Calculated properties

At the PET-OMAD, quasi-harmonic to first order, at constant pressure (on a structure that the potential relaxed and DFT didn't) level, Ti$_{2}$CS MAX phase shows a constant-pressure heat capacity at room temperature from a machine-learning potential of 78.8 J/(mol K).

At the PET-OMAD-S (machine-learned potential) level, CaMg2Bi2 (P-3m1) (at 1 GPa) shows a third-law entropy at 298.15 K of 197.85 J/(mol K).

At the GGA-PBEsol level, HgZnSeTe (No. 25) shows a wavenumber of the lowest-lying optical phonon at the Brillouin zone centre (negative if imaginary) of 27.22 cm^-1, an α$_{V}$/3 (300 K) of 6.540 ×10⁻⁶ K⁻¹, an average Grüneisen parameter at room temperature of 0.705, a C$_{p}$ at room temperature of 97.08 J/(mol K) and a third-law entropy at 298.15 K of 181.56 J/(mol K).

According to r2SCAN, harmonic, Zn$_{2}$(PO$_{4}$)(OH) (zinc hydroxyphosphate) (No. 2) has a r2SCAN vibrational entropy at 298 K of 151.2 J/(mol K), a lowest cell-doubling phonon frequency (r2SCAN, negative if imaginary) of 41 cm^-1, a largest vibrational wavenumber at the Brillouin-zone centre (r2SCAN, LO shift omitted) of 3635 cm^-1, a mean phonon wavenumber at the r²SCAN level of 579 cm^-1, a ZPVE (r²SCAN) of 107.6 meV atom⁻¹ and a most negative vibrational frequency with the r2SCAN meta-GGA (0 if all frequencies are real) of 0 cm^-1. Experimentally, it has a highest zone-centre phonon of 3446 cm⁻¹ (Raman spectroscopy).

At the PBEsol with the coupling to phonons level, LaPt$_{3}$Si (No. 99) shows an electronic specific heat coefficient γ of 12.03 mJ/(mol K²). Experiment gives it a Sommerfeld coefficient of 9 mJ/(mol K²) (specific heat).

According to GGA-PBEsol, rocksalt lanthanum monotelluride (LaTe) has an α$_{V}$/3 (300 K) of 11.46 ×10⁻⁶ K⁻¹, an average Grüneisen parameter at room temperature of 1.697, a C$_{p}$ at room temperature of 50.60 J/(mol K) and a third-law entropy at 298.15 K of 89.98 J/(mol K). Measurements on it find a linear thermal expansion coefficient of 18 10⁻⁶/K (293 to 573 K, X-ray).

According to PBEsol, harmonic, LiLuO$_{2}$ (No. 141) has an ω$_{upper}$/ω$_{lower}$ for the first phonon band gap (PBEsol, 1 if none) of 1, a PBEsol zero-point energy of 54.8 meV atom⁻¹ and a vibrational entropy at 298 K (PBEsol) of 92.4 J/(mol K).

According to PET-OMAD-S (machine-learned potential), LuAsO4 (I41/amd) has a wavenumber of the lowest-lying optical phonon at the Brillouin zone centre (negative if imaginary) of 96.06 cm^-1, an α$_{V}$/3 (300 K) of -1.243 ×10⁻⁶ K⁻¹, an average Grüneisen parameter at room temperature of -0.176, a C$_{p}$ at room temperature of 114.90 J/(mol K) and a third-law entropy at 298.15 K of 133.02 J/(mol K).

According to a learned potential, quasi-harmonic to first order, at constant pressure, on a structure that the potential relaxed and DFT didn't, CeTi$_{2}$O$_{6}$ (No. 12) has a constant-pressure heat capacity at room temperature from a machine-learning potential of 171.9 J/(mol K). In the lab, it shows a heat capacity of 173 J/(mol K) (298.15 K, adiabatic calorimetry).

According to GGA-PBEsol, HfMo2 (Fd-3m) has a wavenumber of the lowest-lying optical phonon at the Brillouin zone centre (negative if imaginary) of 140.1 cm^-1, an α$_{V}$/3 (300 K) of 5.098 ×10⁻⁶ K⁻¹, an average Grüneisen parameter at room temperature of 1.433, a C$_{p}$ at room temperature of 72.18 J/(mol K) and a third-law entropy at 298.15 K of 99.42 J/(mol K).

According to GGA-PBEsol, FeSi-type TcSi has a wavenumber of the lowest-lying optical phonon at the Brillouin zone centre (negative if imaginary) of 163.9 cm^-1, an α$_{V}$/3 (300 K) of 6.333 ×10⁻⁶ K⁻¹, an average Grüneisen parameter at room temperature of 1.692, a C$_{p}$ at room temperature of 44.70 J/(mol K) and a third-law entropy at 298.15 K of 46.92 J/(mol K).

At the GGA-PBEsol level, Zn$_{2}$SeTe (No. 160) shows a third-law entropy at 298.15 K of 154.20 J/(mol K).